Simulation summary

| formula | space group | system | method | calculated band gap [eV] | lab value |
|---|---|---|---|---|---|
| trigonal Cd2MgSSe2 | P-3m1 | - | LDA | 0.20 | - |
| tetragonal CdZrWO6 | P42nm | - | r2SCAN | 2.75 | - |
| hcp titanium | - | - | vdW-DF3-opt1 | 0.00 | band gap = 0 eV (a metal, no gap) |
| monoclinic AgV3O8 | P21/m | - | HSE06 | 2.07 | - |
| Fe8Pt6CoPd | P-1 | at 10 GPa | HSE06 | 0.00 | - |
| C10H18N2O7Zn | P-1 | - | HSE06 | 4.81 | - |
| Ag2ReCl6 | P-31m | - | HSE06 | 2.44 | - |
| B4 magnesium selenide | - | - | DD-PBE0 | 4.05 | MgSe (zinc blende, F-43m): band gap = 4.05 eV (300 K) |